Computed values

Crystal  Space group  Case  Method  Remark  Result  measured
Al3P2As  P-4m2  neutral Al monovacancy (site 1 of 4), periodic cell with 48 atoms  HSE06  -  calculated largest spacing between adjacent energy levels near the Fermi level 1.111 eV; calculated occupied-unoccupied gap 0.000 eV  -
UO2Br  Cmcm  -  LDA+U+SOC  -  magnetization M 0.05 μB per atom  -
La3AsS6  Cmc21  -  r²SCAN+rVV10  -  volume per atom 27.0 Å3/atom  -
Hf4IrPd3  Pm  Ir-193 Moessbauer spectrometry  r2SCAN  -  Ir isomer shift relative to Ir metal 2.24 mm/s  -
TaTi3C2Si2  Pmm2  -  SevenNet-l3i5 (machine-learned potential)  -  lowest Γ-point phonon frequency excluding acoustic modes (imaginary reported as negative) 70.31 cm-1  -
AcNiIrO6  P312  -  r²SCAN+U shifted to the HSE06 gap  -  long-wavelength refractive index 2.71; ε_∞ 7.33; 589 nm refractive index 3.08; birefringence Δn at long wavelengths 0.347; 589 nm birefringence 0.872; direct absorption edge (α = 1 μm⁻¹) 1.75 eV  -
Cd(OH)2  Cm  negative charge carriers (e⁻)  r²SCAN with spin–orbit coupling  -  thermoelectric power at 900 K and a carrier density of 1e+18 cm⁻³ -495 μV/K; thermoelectric power at 900 K and a carrier density of 1e+19 cm⁻³ -300 μV/K; thermoelectric power at 900 K and a carrier density of 1e+20 cm⁻³ -126 μV/K  -
LiMgZnAlTe4  I-4  -  r²SCAN+rVV10  -  ρ 4.37 g/cc; energy relative to the most stable decomposition products 8 meV/atom; atomization energy per atom 3.16 eV atom⁻¹  -
Ti3Sn7O20  Cmmm  F on O's site, site 8o at 0.2 0 0.3  r²SCAN with HSE06 band edges  further charges may be stable  emission bandwidth at room temperature for hole capture by a center of charge 0 0.60 eV  -
La2CoRu2  Immm  -  r2SCAN  -  imaginary part of the interband dielectric function at 3 eV 21; imaginary part of the interband dielectric function at 5 eV 7.5  -
Ni3P  Pm-3m  -  r2SCAN  -  volume per atom 10.4 Å3/atom  Ni3P (I-4): volume 10.98 Å³/atom (diffraction)
Li2TiF6  P42/mnm  negative charge carriers (e⁻)  r²SCAN with spin–orbit coupling  The electrons are so heavy that they may hop rather than move in bands, which the calculation assumes  largest ratio of power factor to scattering time at room temperature 3.5 ×10¹⁰ W/(m K² s); largest ratio of power factor to scattering time at 600 K 2.5 ×10¹⁰ W/(m K² s); largest ratio of power factor to scattering time at 900 K 1.9 ×10¹⁰ W/(m K² s)  -
ordered MgTe0.5Se0.5  R3m  -  an estimate of the branch point (r²SCAN+rVV10)  -  charge neutrality level (CNL) measured from the top of the valence band 1.42 eV  -
LaCuTeSe  P21/c  (011) surface plane, terminated by Cu over Te, from the bulk band edges  HSE06  -  surface electron affinity χ 3.72 eV  -
Pt2Cu2Au3  P-1  -  r2SCAN  -  free-carrier plasma frequency 5.49 eV; rms Fermi velocity ⟨v_F²⟩^(1/2) 7.37 ×10⁵ m/s; interconnect figure of merit ρλ 12.8 ×10⁻¹⁶ Ω m²; lowest free-carrier plasma energy 5.13 eV; maximum plasma energy ħω_p 5.67 eV; resistivity–mean free path product along the best axis 11.9 ×10⁻¹⁶ Ω m²  -
Sr2CaWO6  I4/m  mobile holes (h⁺)  r²SCAN with spin–orbit coupling  -  thermoelectric power at 900 K and a carrier density of 1e+18 cm⁻³ 898 μV/K; thermoelectric power at 900 K and a carrier density of 1e+19 cm⁻³ 699 μV/K; thermoelectric power at 900 K and a carrier density of 1e+20 cm⁻³ 501 μV/K; thermoelectric power at 900 K and a carrier density of 1e+21 cm⁻³ 303 μV/K  -
Zr2Ta2SiGe  Imma  -  PET-OMat-S (machine-learned potential)  -  ΔE_f -0.66 eV atom⁻¹  -
TiNbTa4  F-43m  -  MACE-MPA-0 (machine-learned potential)  -  polycrystalline longitudinal sound velocity 4.420 km s⁻¹; polycrystalline transverse sound velocity 2.060 km s⁻¹; Debye temperature derived from elastic moduli 257.9 K  -
Sm2Tc2O7  Fd-3m  -  r²SCAN and HSE06  -  vibrational frequency with the highest IR intensity 383 cm-1; maximum IR mode intensity 7130 km/mol; total infrared intensity 13235 km/mol; frequency of the highest polar LO mode 702 cm-1  -
ordered Ge0.125Si0.875  P-43m  -  r2SCAN  -  fraction of the positive contribution to thermal expansion canceled by modes with negative Grüneisen parameters at room temperature (r2SCAN) 18 %; orientationally averaged coefficient of linear thermal expansion α_L at room temperature from fully quasiharmonic r²SCAN calculations 3.4 ×10⁻⁶ K⁻¹  -
Na3Ag3CuCl8  C2/m  -  r²SCAN+U  -  E_above_hull 21 meV/atom; ρ 3.61 g/cc  -
Zn2Al2Se5  P-3m1  -  SevenNet-l3i5+D3(BJ) (machine-learned potential)  -  volume per atom 22.2 Å3/atom  -
V2Ga3  P4/m  -  r2SCAN  -  elastic constant C16 -26.7 GPa  -
cubic barium sulfide (100)/zinc-blende boron nitride (110) interface  -  -  r²SCAN+rVV10  -  ideal work of separation 0.458 J/m2; d_min (film–substrate) 2.01 Å; interface dipole (ID) -1.31 eV  -
Lu(SeO3)F  P21/m  H in an interstitial position  r²SCAN with HSE06 band edges  -  transition level ε(+/0) measured from the VBM 2.78 eV; transition level ε(+/0) measured down from the CBM 2.63 eV; transition level ε(0/-) measured from the VBM 3.16 eV; transition level ε(0/-) measured down from the CBM 2.25 eV  -
Zn0.5Mg0.5GeAs2  I-42d  random mixed crystal  r2SCAN  -  alloy mixing energy E_mix 7.5 meV/atom; alloy interaction parameter 0.120 eV per shared site; ρ 4.70 g/cc; (V − V_Vegard)/V_Vegard 0.0 %  -
Ca2AgFeO3Se  P4/nmm  -  r2SCAN  -  Neel temperature 445 K; mean-field transition temperature T_MF 1030 K; Curie–Weiss temperature -1030 K; spin-wave bandwidth 113 meV; spin-wave velocity v_sw (maximum) 47 km s⁻¹  -
NaBaScWO6  F-43m  -  vdW-DF2  -  VRH Poisson's ratio 0.265; polycrystalline longitudinal sound velocity 6.506 km s⁻¹; polycrystalline transverse sound velocity 3.681 km s⁻¹; Debye temperature derived from elastic moduli 506.4 K  -
K4NbB3N6  Im-3m  -  HSE06  -  calculated E_g 1.09 eV  -
KCa2MnCl8  P2/m  -  r²SCAN+U+rVV10  -  energy offset ΔE to the next same-spin valence band 0.00 eV  -
CaMgO2  Pnma  electrons  HSE06 with spin–orbit coupling  -  (S²σ/τ)_max at T = 900 K subject to abs(S) ≥ 100 μV/K 15 ×10¹⁰ W/(m K² s)  -
Pt3Au2  -  film, in (0001) orientation,, slab thickness ca. 12 Å, Miller indices {111} referred to the underlying cubic lattice  HSEsol  -  calculated E_g 0.00 eV  -